1. Nb7Mo [P4/mmm, No. 123], -0.75% equibiaxial strain in (110): PET-MAD-S 1.6 (machine-learned potential) volume 17.8 Å³/atom
2. HfRuIrZn [F-43m]: DFT (r2SCAN) volume 15.3 Å³/atom
3. YCoC [P42/mmc]: DFT (r2SCAN) volume 15.3 Å³/atom
4. La2FeAuN [P4/mmm, No. 123]: DFT (r2SCAN) volume 20.9 Å³/atom
5. Rb4U3Si4O17 [C2/m]: r²SCAN+U volume 17.4 Å³/atom
6. Cs3HICl [P21/m, No. 11]: r²SCAN+rVV10 volume 40.6 Å³/atom
7. MgZn3S2Se2 [Pm, No. 6]: DFT-PBEsol volume 21.6 Å³/atom
8. Be3Mg5S6Se2 [P3m1, No. 156]: MACE-MPA-0 (machine-learned potential) volume 20.7 Å³/atom
9. BaCu3Si [P4/nmm, No. 129]: DFT (r2SCAN) volume 19.0 Å³/atom
10. AgMnIn2Te4 [Fmm2]: r²SCAN+rVV10 volume 33.5 Å³/atom
11. Hf2V2O9 [Cmce, No. 64]: r²SCAN+U volume 14.4 Å³/atom
12. NiB2O4 [I-42d, No. 122]: r²SCAN+U volume 9.0 Å³/atom
13. Cs2PtC18H18Cl6 [P-3m1, No. 164]: r²SCAN+rVV10 volume 11.7 Å³/atom
14. Zr6NbIn [Pm-3]: DFT (r2SCAN) volume 22.2 Å³/atom
15. spinel Yb2CdS4: r²SCANh volume 24.4 Å³/atom [experimental value: volume = 24.24 Å³/atom (diffraction)]
16. CsKTlBi [F-43m, No. 216]: r²SCAN+rVV10 volume 38.0 Å³/atom
17. ZnHg3Te4 [Amm2]: AM05 volume 35.2 Å³/atom
18. Y2CuAgSe4 [Pm, No. 6]: DFT (r2SCAN) volume 24.6 Å³/atom
19. MgTi5Ga3 [P63/mcm]: DFT (r2SCAN) volume 16.2 Å³/atom
20. Sc4B3Bi [Cmme, No. 67]: DFT (r2SCAN) volume 17.0 Å³/atom
21. Ba2PuPoO6 [P-1, No. 2]: r²SCAN+U volume 16.9 Å³/atom
22. RbBa2P5O15 [Pc, No. 7]: r²SCAN+rVV10 volume 14.8 Å³/atom [experimental value: volume = 14.94 Å³/atom (173 K, diffraction)]
23. Li2CrI4 [C2/m]: DFT-PBEsol volume 28.5 Å³/atom
24. CsRbS [P63/mmc, No. 194]: PET-OMAD-S (machine-learned potential) volume 33.7 Å³/atom
25. Cs2Ge2SiO7 [Cc, No. 9]: r²SCAN+rVV10 volume 17.2 Å³/atom
26. YZnPS [R-3m]: HSE06+D3(BJ) volume 20.8 Å³/atom
27. YSc3Au4 [R-3m, No. 166]: DFT (r2SCAN) volume 20.4 Å³/atom
28. Hf4Mn7Ge6 [Im-3m, No. 229]: DFT (r2SCAN) volume 15.5 Å³/atom
29. HgCdTe2 [P63mc]: DFT (r2SCAN) volume 35.3 Å³/atom
30. wurtz-stannite MgCu2SiSe4, +2.4% [010] uniaxial strain: DFT-PBEsol volume 21.8 Å³/atom [experimental value: unstrained MgCu2SiSe4 (Pmn21): volume = 21.98 Å³/atom (293 K, diffraction)]
31. pseudowollastonite-type SrSiO3: PET-OMat (a learned potential that was trained on PBE), at its own relaxed structure and not DFT's volume 15.4 Å³/atom [experimental value: volume = 14.92 Å³/atom (293 K, diffraction)]
32. LaRhBN [P4/nmm]: DFT (r2SCAN) volume 14.1 Å³/atom